compound  symmetry  case  theory  theoretical VBM–CBM gap [eV]  expt.
tetragonal YC2  I4/mmm  -  DFT-PBE  0.00  band gap = 0 eV (a metal, no gap)
monazite-type CaSO4  P21/c  -  evGW0  10.17  -
stibnite antimony trisulfide  Pnma  -  HSEsol  1.76  band gap = 1.72 eV (orthorhombic, 298 K, direct)
gamma titanium aluminide  -  -1.6% uniaxial deformation along [110]  DFT-PBEsol  0.00  unstrained TiAl (phase not stated): band gap = 0 eV (metallic, no gap)
monoclinic Ga$_2$AsI  Cm  freestanding sheet, 1L nanosheet  PBEsol+D3(BJ)  0.19  -
GaBP2  P-4m2  +2% biaxial strain in the (001) plane  DFT-PBEsol  0.53  -
cubic CuLi$_2$Sb  F-43m  biaxial ε$_∥$ = +2%, (001) plane  WC  0.30  -
hexagonal TaTiN$_2$  P-6m2  -  LDA (VWN)  0.00  -
half-Heusler yttrium platinum antimonide  -  P = 2 GPa  GW (G₀W₀@PBE)  0.90  YPtSb (F-43m) at ambient pressure: band gap = 0.16 eV (high-temperature resistivity)
tetragonal BeZnSe$_2$  I-42d  -  r2SCAN+rVV10  3.08  -
zinc-blende ZnO  -  +4.5% equibiaxial strain in (111), other strain components zero  GW (G₀W₀@PBE)  1.42  unstrained ZnO (zinc blende, F-43m): band gap = 3.27 eV
orthorhombic potassium selenide (K$_2$Se)  Pnma  -  DFT-HSE06  2.88  -
trigonal ZnCuNaS$_2$  P3m1  -  HSEsol  1.39  -
orthorhombic ordered Hf$_{0.25}$Zr$_{0.25}$Ti$_{0.5}$N  Cmmm  -  DFT-r2SCAN  0.00  -
cubic potassium hexafluorogermanate  -  -  DFT-HSE06  8.84  -
trigonal GaSrGeH  P3m1  -  DFT-HSE06  1.02  -
hexagonal Ru$_4$YCa  P6$_3$mc  -  DFT-PBE  0.00  -
orthorhombic BaB$_2$O$_3$F$_2$  Pnc2  -  DFT-HSE06  8.70  -
trigonal Mg$_5$As$_2$Te$_2$  P-3m1  -  DFT-HSE06  1.49  -
HfWRuC  P-6m2  on the lattice of HfWAlC  SCAN  0.00  -
ScCrF6  P21/c  -  r2SCAN+U  3.82  -
rhombohedral InNaS$_2$  R-3m  -  DFT-HSE06  2.80  band gap = 2.3 eV
monoclinic CaI$_2$·2H$_2$O  C2/m  -  DFT-HSE06  5.14  -
RbCuZrS3  Cmmm  -  DFT-HSE06  1.35  RbCuZrS3 (Cmcm): band gap = 1.44 eV (diffuse reflectance)
monoclinic La$_3$K$_2$CsS$_6$  C2/m  -  LDA (VWN)  2.43  -
orthorhombic Zn$_2$La  Imma  -  DFT-r2SCAN  0.00  -
rhombohedral cadmium selenite (CdSeO$_3$)  R-3c  -  DFT (LDA)  0.00  -
monoclinic BiLi$_{11}$O$_8$  C2/c  -  DFT-HSE06  2.76  -
trigonal PtCs$_2$C$_2$  P-3m1  -  HSE06@PBE  1.97  -
trigonal ScRb$_2$Se$_2$F  P-3m1  -  DFT-HSE06  2.38  -
rhombohedral PtZnO$_3$  R-3  -  DFT-HSE06  3.36  -
pyrite-type PtP2  Pa-3  (001) surface, 5.7 Å film  DFT-HSE06  1.03  -